Task: estimate the r2SCAN meta-GGA result for PdZn₂Al₆ (Immm).
Answer: real part of the relative permittivity at 633 nm 11 and dielectric loss factor ε″ at 633 nm wavelength 15

Q: What does r2SCAN meta-GGA give for SrPdAu₄ (F4̄3m)?
A: The average Sr Bader charge is 1.45 e, the average Pd Bader charge is -0.25 e and the average Au Bader charge is -0.30 e.

In experiments on Cu2GeS3 (Cc), the band gap is 1.65 eV (powder, 295 K, quantum-efficiency edge).
Task: estimate the r2SCAN meta-GGA result for monoclinic Cu2GeS3 (Cc).
Answer: non-SOC r2SCAN band gap 0.43 eV

Q: What does HSE06 hybrid DFT give for double perovskite Mn₂CrSbO₆?
A: The calculated band gap E_g is 3.54 eV.

Q: What does r2SCAN meta-GGA give for Sr₂AlTiS₅ (Cmc2₁)?
A: The band gap pressure coefficient is -17.0 meV/GPa, the calculated band gap volume deformation potential is 0.88 eV, the calculated direct-gap volume deformation potential a_V is 0.92 eV, the d ln M/d ln V is 0.17 and the B is 52.1 GPa.

Q: What does r2SCAN meta-GGA give for Sc4CNS2 (P2/m)?
A: The Drude plasma energy ħΩ_p is 3.98 eV, the rms band velocity at the Fermi level is 6.12 ×10⁵ m/s, the ρ_0λ product is 19.4 ×10⁻¹⁶ Ω m², the smallest intraband plasma frequency is 3.49 eV, the largest principal plasma frequency is 4.25 eV and the product of bulk resistivity and mean free path (ρ_0λ) along the optimal axis is 17.7 ×10⁻¹⁶ Ω m².

Task: estimate the r2SCAN meta-GGA result for LaTiAu₂Zn (I4̄m2).
Answer: lowest ω_opt(Γ) (< 0 if imaginary) 74.98 1/cm

Q: What does DFT-LDA give for Sc₄Co₃Ga (P4/mmm)?
A: The density of states within about 0.4 eV of the Fermi energy is 0.600 states/eV per atom and the max. atomic spin moment m_s is 0.000 Bohr magnetons.

Task: estimate the r2SCAN+rVV10 result for indium sulfide (C2/m).
Answer: hole effective mass at 12° from [101̄] 0.85 m_e, effective mass of holes at 25° to the ab-plane normal 3.4 m_e and hole effective mass along the b axis 3.5 m_e

Q: What does r2SCAN + SOC give for Sc₂MnCo₂ (Immm)?
A: The orbital moment μ_L of Sc for spins parallel to the c axis is -0.002 Bohr magnetons, the orbital moment μ_L of Co for spins parallel to the c axis is 0.047 Bohr magnetons and the m_L(Co) with spins along the a direction is 0.043 Bohr magnetons.

Q: What does r2SCAN meta-GGA give for yttrium disulfide (C2/m)?
A: The mean on-site interatomic force constant (IFC) for Y is 137 N/m and the mean on-site interatomic force constant (IFC) for S is 130 N/m.

Q: What does r2SCAN meta-GGA give for cubic perovskite CsCaF3 (Pm-3m) (at 300 K)?
A: The lattice contribution to the thermal conductivity is 2.9 W/mK, the k_L (no isotope scattering) is 2.9 W/mK, the lattice thermal conductivity κ_L for 100 nm grains is 2.6 W/mK, the phonon thermal diffusivity is 1.4 mm²/s, the volumetric specific heat at constant volume is 2.06 MJ/(m³ K) and the heat-capacity-weighted mean anharmonic linewidth relative to frequency (%) is 4.7.

Q: What does r2SCAN meta-GGA give for Ti5CN4 (Immm)?
A: The ε_2^inter(3 eV) is 5.9 and the ε_2^inter(5 eV) is 8.8.

Task: estimate the r2SCAN meta-GGA result for Mn₂Co₂Ni₂InGa (P4̄m2).
Answer: d ln M/d ln V 0.44 and B 159 GPa

Experiment gives SrSeO4 (P21/c) a density of 4.25 g/cm³.
Task: estimate the r2SCAN meta-GGA result for monazite-type strontium selenate.
Answer: shear modulus G 30.6 GPa, Young's modulus (Y) 78.7 GPa, Poisson's ratio (μ) 0.29, density 4.38 g/cc, B 60.4 GPa and Ranganathan–Ostoja-Starzewski anisotropy index 0.58

Q: What does HSE06 hybrid DFT give for MgZr2Ti (P4/mmm)?
A: The calculated band gap E_g is 0.00 eV.